DFT (r2SCAN) run on Mg5PbBi2 (R-3m) finished: calculated density = 5.64 g/cc, formation energy ΔEcp relative to the most competing phases = 7 meV atom⁻¹, cohesive energy = 2.25 eV per atom, DOS(EF) = 0.03 per eV per atom
HSE06@PBE run on SrGaSnH (P3m1) finished: theoretical min. direct gap = 1.255 eV
DFT (r2SCAN) run on hexagonal close-packed zinc, ε_biax = -2.4% in the (0001) plane finished: ρ0λ along c = 8.790 10⁻¹⁶ Ω m², average in-plane normal stress (+ tensile, − compressive) = 0.774 GPa
DFT (r2SCAN) run on TmCuAs2 (I4/mmm) finished: volume per atom = 18.1 Å^3/atom [observed: TmCuAs2 (P4/nmm): volume = 18.15 Å³/atom (295 K, diffraction)]
DFT (PBEsol) run on CsCl-type YAg (remark: without LO-TO splitting) finished: highest-frequency Γ mode without LO–TO splitting = 124 cm⁻¹
DFT (r2SCAN) run on Li3Au (Fm-3m), +1.5% uniaxial strain along [001] finished: uniaxial stress (tension positive) = 0.119 GPa
DFT (LDA) run on TlYTe2 (R-3m), on the lattice of TlSbTe2 (remark: doubtful: the gap is so narrow that the bands may be crossed or inverted) finished: theoretical min. direct gap = 0.850 eV
r²SCAN+U run on CoTeO4 (P2_1/c) finished: calculated density = 6.18 g/cc, formation energy ΔEcp relative to the most competing phases = -78 meV atom⁻¹
an optimally tuned hybrid with spin-orbit coupling run on Ga4Al2O9 (C2/m) finished: theoretical band gap Eg = 5.85 eV
the Wannier-Mott model (on r²SCAN's masses and permittivity) run on CuIn5Se8 (P-4) finished: a_exc (Wannier-Mott) = 66.1 Å, exciton binding energy in the hydrogenic Wannier model = 0.012 eV
DFT (r2SCAN) run on CsKAu (C2/m) finished: calculated density = 3.95 g/cc, formation energy ΔEcp relative to the most competing phases = 10 meV atom⁻¹, cohesive energy = 1.89 eV per atom, DOS(EF) = 0.61 per eV per atom
DFT (LDA) run on Li4ZnF6 (C2), compare: mixture finished: DFT-LDA bandgap Eg = 6.18 eV